Measurements on La2CuSbS5 (Ima2) find a band gap of 2.06 eV. Calculations on La2CuSbS5 (space group Ima2) with r2SCAN+D4 yield a calculated band gap of 1.74 eV. Calculations on orthorhombic KLi2Bi intermetallic (space group #59) with r2SCAN yield a calculated band gap of 0.74 eV.